First-principles data

Task: estimate the HISS result for Rh2PdAl (P4/mmm).
Answer: theoretical electronic band gap 0.00 eV

Task: estimate the vdW-DF2 result for SrHfS3 (R-3).
Answer: theoretical electronic band gap 2.42 eV

Task: estimate the HSE result for Ba2NdCu2NbO8 (P4/mmm) (remark: 4f levels left out).
Answer: theoretical electronic band gap 2.30 eV

Task: estimate the HSE result for CsTb(CO3)2 (C2/c) (remark: 4f levels left out).
Answer: theoretical electronic band gap 6.16 eV

Task: estimate the HSE result for pyrite-type SnO2 (Pa-3) (+1.5% shear strain between [110] and [001]).
Answer: theoretical electronic band gap 2.65 eV
Experimentally, unstrained SnO2 (rutile, P42/mnm) has a band gap of 3.6 eV (single crystal).

Q: What does r²SCAN give for Mg2InSn3 (P4/mmm)?
A: The theoretical electronic band gap is 0.00 eV.

Q: What does HSE give for SrTi(AsO4)2 (C2/m)?
A: The theoretical electronic band gap is 4.23 eV.

Task: estimate the rev-vdW-DF2 result for CuAu2PdIn (P3m1).
Answer: theoretical electronic band gap 0.00 eV

Task: estimate the r2SCAN, corrected for spin-orbit coupling result for TlAgSe2 (P-31m).
Answer: theoretical electronic band gap 0.00 eV
In experiments on TlAgSe2 (phase not stated), the band gap is 0.72 eV.

Task: estimate the r2SCAN+U result for Na2Mn2Si2O7 (P21/c).
Answer: theoretical electronic band gap 2.91 eV

Q: What does GGA-PBEsol give for Cu2Al2S3O (Pm)?
A: The theoretical electronic band gap is 0.68 eV.

Q: What does HSE give for ZrCuIn5 (P4/mmm)?
A: The theoretical electronic band gap is 0.00 eV.

Task: estimate the r²SCAN result for CdHgSeS (R-3m) (2 + 2 superlattice).
Answer: theoretical electronic band gap 0.00 eV

Q: What does HSE give for Ag4InBi3Sb4 (Pm) (on the lattice of Ag4InSn3Sb4)?
A: The theoretical electronic band gap is 0.00 eV.

Q: What does HSE give for LiCu3TiSe4 (P-43m)?
A: The theoretical electronic band gap is 2.21 eV.
Measurements on it find a band gap of 1.86 eV (powder, diffuse reflectance).

Q: What does HSE give for C3H9AlCl3P (P21/m)?
A: The theoretical electronic band gap is 6.79 eV.

Task: estimate the HSE result for RbU(PO4)2 (P-3m1).
Answer: theoretical electronic band gap 3.94 eV

Task: estimate the optB88-vdW result for Cu2GeSe2Te (Imm2).
Answer: theoretical electronic band gap 0.00 eV

Q: What does HSE give for In4AsP3 (Amm2)?
A: The theoretical electronic band gap is 1.04 eV.

Q: What does DD-r2SCANH with spin-orbit coupling give for Lu2I5Cl (F222)?
A: The theoretical electronic band gap is 5.34 eV.

Task: estimate the HSE result for NaRuH2Cl8 (C2/m).
Answer: theoretical electronic band gap 1.73 eV

Q: What does HSE give for LaPtIn3 (I4mm) (-1% biaxial strain in the (001) plane)?
A: The theoretical electronic band gap is 0.00 eV.

Q: What does r2SCANh give for Ca5(BO3)3F (Cm)?
A: The theoretical electronic band gap is 5.78 eV.

Q: What does r2SCAN+D3(BJ) give for C2N2S3 (Pnma) (on the lattice of C2N2Se3)?
A: The theoretical electronic band gap is 2.88 eV.

Task: estimate the r2SCAN+rVV10 result for Rb2TlNbCl6 (I4/m).
Answer: theoretical electronic band gap 0.59 eV

Q: What does OFR2 give for Ru2N (Pnnm) (on the lattice of Ru2C)?
A: The theoretical electronic band gap is 0.00 eV.

Task: estimate the r²SCAN result for Mg4CuAg3 (P4/mmm).
Answer: theoretical electronic band gap 0.00 eV

Q: What does HSE give for ScIn3S6 (R3)?
A: The theoretical electronic band gap is 2.31 eV.

Task: estimate the HSE result for MgRuSn (I4mm).
Answer: theoretical electronic band gap 0.11 eV

Task: estimate the HSE result for RbAlSe2 (Fddd).
Answer: theoretical electronic band gap 3.58 eV

Q: What does HSE give for the (100) surface plane of Rb2NiCl5 (I4mm) (10.5 Å film)?
A: The theoretical electronic band gap is 1.73 eV.

Q: What does DD-r2SCANH give for CdZn2S3 (Cc) (at 8 GPa)?
A: The theoretical electronic band gap is 3.70 eV.